Computed values

Q: What does GGA-PBEsol give for a neutral Mo vacancy (3-fold site) in trigonal MoHfCN (space group P3) (pure-element reservoirs, 36-atom supercell)?
A: The formation energy is 4.0 eV.

Q: What does GGA-PBEsol give for tetragonal In2NAs (space group P-4m2)?
A: The elastic constant C33 is 103.1 GPa, the elastic constant C44 is 33.85 GPa, the Poisson's ratio (Hill average) is 0.357, the Vickers hardness (empirical estimate) is 3.942 GPa, the longitudinal speed of sound in a polycrystal is 4.338 km/s and the transverse speed of sound in a polycrystal is 2.043 km/s.

Task: estimate the HSE result for tetragonal Zr2PbBaO6 (space group P4/mmm).
Answer: calculated smallest direct gap 4.870 eV

Q: What does rev-vdW-DF2 give for a neutral S vacancy (next to 3 Mo) in hexagonal MoSnS4 (space group P-6m2) (24-atom supercell at +2.4% (0001) epitaxial strain) (remark: doubtful: the moment doesn't fit the electron count, so bands are partly filled on this k-mesh)?
A: The net spin moment of the cell is 1.268 μB and the largest spin moment on one atom is 0.396 μB.

Task: estimate the r²SCAN result for monoclinic Eu3B2O6 (space group C2/m).
Answer: largest atomic moment 6.76 μB, magnetisation 1.71 T, size of the spin polarisation at Fermi level 99 % and lead of parallel spins over the best other order 12 meV per magnetic atom

Q: What does GGA-PBEsol give for ZnTe (-1% (001) biaxial strain) (remark: doubtful)?
A: The mean in-plane stress, positive in tension is -0.837 GPa.

Task: estimate the GGA-PBE result for monoclinic MnAg2O3 (space group C2/m).
Answer: formation energy -0.8 eV/atom

Q: What does r²SCAN give for monoclinic RuFeP4 (space group P21/c)?
A: The electronic permittivity is 18.68, the lowest optical vibration is 131 cm⁻¹, the highest vibration at Γ, with the longitudinal shift is 502 cm⁻¹, the mean Born charge of Fe is -5.26 e and the largest principal refractive index is 4.49.

Task: estimate the HSEsol result for monoclinic AlCsTe2 (space group C2/c).
Answer: calculated band gap 2.8 eV

Task: estimate the r²SCAN result for monoclinic V2O2N (space group C2/m).
Answer: largest atomic moment 1.57 μB, magnetisation 0.65 T, size of the spin polarisation at Fermi level 100 % and lead of parallel spins over the best other order 10 meV per magnetic atom

Task: estimate the WC result for AlB2P2As (space group I-4m2).
Answer: lowest optical phonon at the zone centre (negative if imaginary) 143.3 cm⁻¹

Task: estimate the DFT-LDA result for hcp Re (space group P63/mmc).
Answer: volume 14 Å³/atom
In experiments on it, the volume is 14.71 Å³/atom (diffraction).

Q: What does r2SCAN+rVV10 give for orthorhombic Fe2CsF6 (space group Imma)?
A: The formation energy is -2.8 eV/atom.

Q: What does PBE0@PBE give for akimotoite (MgSiO3) (space group R-3)?
A: The calculated band gap is 8.7 eV.
As measured, MgSiO3 (enstatite, Pbca) has a band gap of 8.8 eV (300 K, normal-incidence specular reflectance).

Task: estimate the r2SCAN, from the optical spectrum result for tetragonal WTa2 (space group I4/mmm).
Answer: plasma energy of the free electrons 7.03 eV

Q: What does rev-vdW-DF2 give for monoclinic CuSiO3 (space group C2/c)?
A: The density is 4.43 g/cm³ and the energy above competing phases is 119 meV/atom.

Q: What does GGA-PBEsol give for tetragonal Cu2Ru (space group I4/mmm)?
A: The density of states within about 0.2 eV of the Fermi level is 0.800 states/eV per atom, the mean Fermi velocity is 4.225 10⁵ m/s, the Drude plasma energy (mean over directions) is 6.535 eV, the Drude plasma energy (in the basal plane) is 7.506 eV, the Drude plasma energy (along c) is 3.932 eV and the resistivity times mean free path, ρλ (mean over directions) is 6.286 10⁻¹⁶ Ω m².

Task: estimate the r²SCAN result for cubic PtBiTe (space group P213).
Answer: magnetic moment 0.0 μB/atom

Q: What does GGA-PBEsol give for beta-cristobalite SiO2 (space group I-42d) (+2% strain along [001], no Poisson relaxation)?
A: The hole mass (harmonic mean over directions) is 2.932 m_e, the energy relative to the unstrained cell is 1.461 meV/atom and the uniaxial stress, positive in tension is 1.751 GPa.

Task: estimate the r²SCAN result for orthorhombic Pd2IrCo2 (space group Immm).
Answer: density 12.86 g/cm³, cohesive energy 4.90 eV/atom and states at Fermi level 0.842 per eV per atom

Task: estimate the r²SCAN result for B2 IrHf (space group Pm-3m).
Answer: energy above competing phases 125 meV/atom

Task: estimate the PET-OMAD, quasi-harmonic to first order (on a structure that the potential relaxed and DFT didn't) result for hexagonal ordered Hf0.25Zr0.5Ti0.25 (space group P-6m2).
Answer: mean linear thermal expansion at 300 K by a learned potential 6.5 10⁻⁶/K, mean linear thermal expansion from 300 to 1000 K by a learned potential 6.7 10⁻⁶/K, mean Grüneisen parameter at 300 K by a learned potential 0.95, thermal expansion along a at 300 K by a learned potential 8.7 10⁻⁶/K, thermal expansion along b at 300 K by a learned potential 8.7 10⁻⁶/K and thermal expansion along c at 300 K by a learned potential 2.0 10⁻⁶/K

Task: estimate the GGA-PBE result for trigonal Al2BaSi2 (space group P-3m1).
Answer: magnetic moment 0.0 μB/atom

Task: estimate the r2SCAN+rVV10 result for tetragonal ThPSe (space group P4/nmm).
Answer: density 8.17 g/cm³, energy above competing phases 16 meV/atom, cohesive energy 5.85 eV/atom and states at Fermi level 0.20 per eV per atom